At the r2SCAN+rVV10 level, Pb8O5(PO4)2 (space group C2/m) shows a density ρ of 8.38 g/cc. According to r2SCAN+rVV10, P63/mmc WSe2(0001) on F-43m GaN(111)A has a W_sep of 0.583 J/m², a shortest interfacial contact distance of 2.81 angstrom and an interface dipole barrier of 0.117 eV. According to r2SCAN+rVV10 with HSE06 band edges, the vacancy in trigonal selenium (space group P3_121) (remark: From another starting structure this defect rearranged the whole cell, so a lower form exists, its energies are upper limits, and its levels may be wrong) has a spectral width of the emission at T = 300 K (h⁺ capture, initial q = -2) of 0.33 eV. At the r2SCAN + SOC level, As2Te5 (space group C2/m) (remark: The undoped crystal's own electrons and holes change the coefficient by 10 μV/K or more up to 10²⁰ per cm³ at 300 K, up to 10²⁰ at 600 K and up to 10²¹ at 900 K, and the second set's often at heavier doping and lower temperature too. Those values, of which some even have their sign reversed, hang on the overlap, and on giving electrons and holes the same relaxation time. r2SCAN can close a real gap. HSE06 gives these bands no gap) shows an undoped electrical conductivity over relaxation time at 300 K of 6.7 ×10¹⁸ per Ω m s, an undoped electrical conductivity over relaxation time at 600 K of 10 ×10¹⁸ per Ω m s and an undoped electrical conductivity over relaxation time at 900 K of 16 ×10¹⁸ per Ω m s. At the GGA-PBEsol level, Mo3Rh (space group Pm-3n) (+1.5% biaxial strain in the (110) plane, other dimensions held) shows a density of states within about 0.2 eV of the Fermi energy of 1.325 states/eV per atom, a strain energy Es of 12.31 meV atom⁻¹ and a mean in-plane stress σ∥ (positive = tensile) of 8.749 GPa. According to HSE, K4Li2WNiAs4 (space group I222) has a theoretical energy gap of 0.85 eV. According to r2SCAN + SOC, electrons in Ca2Ga2O5 (space group Ima2) has a largest ratio of power factor to scattering time at 300 K of 2.4 ×10¹⁰ W/(m K² s), a largest ratio of power factor to scattering time at 600 K of 6.6 ×10¹⁰ W/(m K² s) and a largest ratio of power factor to scattering time at 900 K of 12 ×10¹⁰ W/(m K² s). According to Boltzmann equation in r2SCAN, BaCu2GeS4 (space group P3_121) has an off-diagonal fraction κOD/κL at 300 K (BTE, r2SCAN) of 10.55 %, an anisotropy factor κ_lat(max)/κ_lat(min) at T = 300 K from the BTE with the r2SCAN meta-GGA of 1.05, a lowest principal lattice thermal conductivity at 300 K from the phonon Boltzmann equation with r2SCAN force constants of 1.76 W m⁻¹ K⁻¹, a r2SCAN Boltzmann-equation mean phonon linewidth relative to frequency at 300 K of 4.59 % and an average lattice thermal conductivity at 300 K from the Boltzmann transport equation with r2SCAN of 1.83 W m⁻¹ K⁻¹. At the r2SCAN+rVV10 level, KYGeCl6 (space group P-31c) shows an elastic stiffness C11 of 37.5 GPa, an elastic stiffness C12 of 24.5 GPa, an elastic stiffness C13 of 13.3 GPa, an elastic stiffness C33 of 16.8 GPa, an elastic stiffness C44 of 8.8 GPa and an elastic stiffness C15 of 3.6 GPa. According to r2SCAN+rVV10, the (1 0 0) surface plane of Ta3Ni4 (space group I4/mmm) (6.3 Å slab) has a workfunction of 4.23 eV. According to r²SCAN, Ti4Ni15Cu (space group P4/mmm) has a mean Ti Bader volume of 8.8 Å^3, a mean Ni Bader volume of 11.9 Å^3 and a mean Cu Bader volume of 10.7 Å^3. At the HSE level, Be on Ga's site next to C on O's site in β-Ga2O3 (space group C2/m) shows an association energy (energy released on pairing) for (Be_Ga-C_O)^{3+} from Be_Ga^{-} + C_O^{4+} of 2.31 eV, an association energy (energy released on pairing) for (Be_Ga-C_O)^{-} from Be_Ga^{-} + C_O^{0} of -0.77 eV and an association energy (energy released on pairing) for (Be_Ga-C_O)^{2-} from Be_Ga^{-} + C_O^{-} of -1.22 eV. At the optB88-vdW level, an isolated sheet of ordered Hf0.5Ti0.5Te2 (space group P2/m) (1 monolayer) shows an energy of cleavage of 0.38 J/m². According to r²SCAN, the (110) surface of NaSi2N3 (space group Cmc21) has a surface ionisation energy of 4.54 eV. According to r²SCAN, a film of largely disordered Ni3Sr on Al2O3, with 7 interfacial O atoms per nm² (remark: a learned potential made the glass) has a Φm,vac (separated metal slab) of 2.709 eV. At the r2SCAN+rVV10 level, Fm-3m SrTe(100) on Fm-3m RbBr(100), fit 2 shows a W_sep of 0.212 J/m², a shortest interfacial contact distance of 3.36 angstrom and an interface dipole barrier of 0.461 eV. At the HSE level, La2CuSbS5 (space group Cmc2_1) shows a theoretical energy gap of 1.10 eV. When La2CuSbS5 (Ima2) is measured, the band gap is 2.06 eV. At the r²SCAN level, Hf6Ni7Ga16 (space group Fm-3m) shows a Hf 5d PDOS at EF (states/eV/Hf atom) of 0.53, a Ni 3d PDOS at EF (states/eV/Ni atom) of 0.27, a Ga 4s PDOS at EF (states/eV/Ga atom) of 0.034 and a Ga 4p PDOS at EF (states/eV/Ga atom) of 0.17. At the r²SCAN level, CaCdZnO3 (space group P2_1/m) shows a mean distance between the calcium site and the 6 closest atoms of 2.341 angstrom. According to r2SCAN+rVV10, Pd3P2Se6S2 (space group P-3m1) has an elastic stiffness C11 of 29.5 GPa, an elastic stiffness C12 of 11.8 GPa, an elastic stiffness C13 of 13.8 GPa, an elastic stiffness C33 of 27.7 GPa, an elastic stiffness C44 of 14.0 GPa and an elastic stiffness C14 of 1.7 GPa. According to r2SCAN and r2SCAN+rVV10, Sn2WO5 (space group P2_1/c) has an ε∞ of 5.41, an ionic contribution to the dielectric constant of 17.7, a refractive index n of 2.33, a birefringence of 0.268, a reflectivity below the band gap of 0.159 and an electronic polarizability αe of 18.6 Å³ per formula unit. At the vdW-DF3-opt2 level, cesium thiocyanate (CsSCN) (space group Pnma) shows a theoretical smallest direct gap of 4.17 eV. According to r²SCAN, AcCoPH (space group P4/nmm) has a cell volume per atom of 16.6 Å3/atom. According to Boltzmann equation in PET-MAD, on a structure that the potential relaxed and DFT didn't, BeB2S4 (space group I-42m) (temperature: 300) has a κC/(κP + κC) at 300 K (phonon BTE, ML potential) of 0.31 %, a Γ_4ph/Γ_total of heat-carrying modes (300 K, BTE, ML potential) of 2.1 %, a phonon mean-free-path at a normalised accumulated thermal conductivity of 0.5 at 300 K (Peierls–Boltzmann equation, ML interatomic potential) of 140.1 nm, an a-axis lattice thermal conductivity at 300 K (BTE, machine-learned potential) of 77.50 W m⁻¹ K⁻¹, a κL along b at 300 K (BTE, MLIP) of 77.50 W m⁻¹ K⁻¹ and a κL,c(300 K) from MLIP + phonon BTE of 45.69 W m⁻¹ K⁻¹.